First-principles data

NaCuO in Cmcm was studied in HSE, where its mean atomic volume equals 17 Å³/atom. Experiment gives NaCuO (I4/m) a volume of 15.31 Å³/atom (diffraction).

Rb2Hg3Sn2F12 in R-3 was studied in r²SCAN+rVV10, where its mean atomic volume equals 17 Å³/atom.

Within GGA-PBE, LaPd3O4 in Pm-3n is found to have a mean atomic volume of 13 Å³/atom.

cubic Ca3Lu2Hf3O12 in Ia-3d was studied in r²SCAN, where its mean atomic volume equals 14 Å³/atom.